First-principles data

DFT-r2SCAN gives Nd2TiO5 (space group Pnma) a vibrational free energy at 50 K of 62 meV atom⁻¹, a vibrational free energy at 100 K of 61 meV atom⁻¹, a vibrational free energy at 200 K of 51 meV atom⁻¹, a vibrational free energy at 298 K of 33 meV atom⁻¹, a vibrational free energy at 600 K of -57 meV atom⁻¹ and a vibrational free energy at 1000 K of -233 meV atom⁻¹.
r2SCAN+U gives orthorhombic Co2GaF7 (space group C222_1) a volume per atom of 11.4 Å³/atom.
DFT-r2SCAN predicts that orthorhombic SnPbGe2 (space group Pmc2_1) has a lowest zone-center optical phonon frequency (negative if imaginary) of 28.80 cm^-1.
rev-vdW-DF2 gives a two-dimensional (2D) nanosheet of ordered GaTe0.5Se0.5 (bilayer, one layer rotated by 180°, Se directly above Ga) a theoretical minimum direct band gap of 0.813 eV.
DFT-r2SCAN predicts that rhombohedral KNa2InF6 (space group R3) has an occupation n_3p per K atom of 6.0, an occupied K 3p band centre relative to the VBM of -8.96 eV, an occupation n_5s per In atom of 0.4, an occupied In 5s band centre relative to the VBM of -3.36 eV, an occupation n_5p per In atom of 0.5 and an occupied In 5p band centre relative to the VBM of -1.85 eV.
Experiment gives unstrained Cu (Fm-3m) a volume of 11.81 Å³/atom (diffraction). EAM (force field) gives Cu (space group Fm-3m) (+1.5% uniaxial strain along [001]) a volume per atom of 11.8 Å³/atom.
r2SCAN+U+rVV10 predicts that monoclinic LiFe3Cl8 (space group C2/m) has an electric field gradient (EFG) Vzz at lithium nuclei of -0.013 ×10²¹ V/m², an EFG asymmetry (Li) of 0.36, an unsigned quadrupole coupling constant (QCC) of Li of 0.012 MHz and a highest-frequency Li NQR line of 0.006 MHz.
DFT-r2SCAN gives LaIrGeSi2 (space group I4mm) an occupation n_5d per La atom of 2.2, a lanthanum 5d band centre (filled states only, Fermi level at zero) of -3.37 eV, an occupation n_4f per La atom of 0.2, a lanthanum 4f band centre (filled states only, Fermi level at zero) of -1.94 eV, an occupation n_5d per Ir atom of 8.1 and an iridium 5d band centre (filled states only, Fermi level at zero) of -3.74 eV.
DFT-r2SCAN gives cubic KRa2IO6 (space group Fm-3m) a volume per atom of 16.7 Å³/atom.
r2SCAN+rVV10 predicts that orthorhombic BiOF (space group Pnma) has an occupation n_2p per F atom of 5.7 and an occupied F 2p band centre relative to the VBM of -3.60 eV.
r2SCAN+U+rVV10 gives BaCu2MnBr8 (space group C2/m) a total magnetic moment per atom of 0.25 μB/atom.
DFT-r2SCAN predicts that tetragonal MgZr4Rh5 (space group P4/mmm) has a CIELAB lightness L* of 71, a colour parameter a* of 5, a CIELAB b* (+ yellow, − blue) of 5 and a C* (CIELAB color) of 7.
DFT-r2SCAN gives dmitryivanovite (CaAl2O4) a bulk modulus B of 90 GPa.
DFT-HSE06 gives triclinic C10H24CuN4O14 (space group P-1) a theoretical band-gap energy of 4.53 eV.
DFT-r2SCAN predicts that cubic Pt7Ge (space group Fm-3m) (+1% axial strain in the [110] direction) has a volume per atom of 15.3 Å³/atom.
r2SCAN+rVV10 predicts that a Sn(100) coating on V-terminated V2AlC(0001) has a work of separation (WoS) of 3.48 J/m^2, a metal–substrate work of adhesion Wa (not exceeding 2σ_metal) of 1.19 J/m^2, a θc of 0 ° and an equilibrium interfacial distance d0 of 2.24 Å.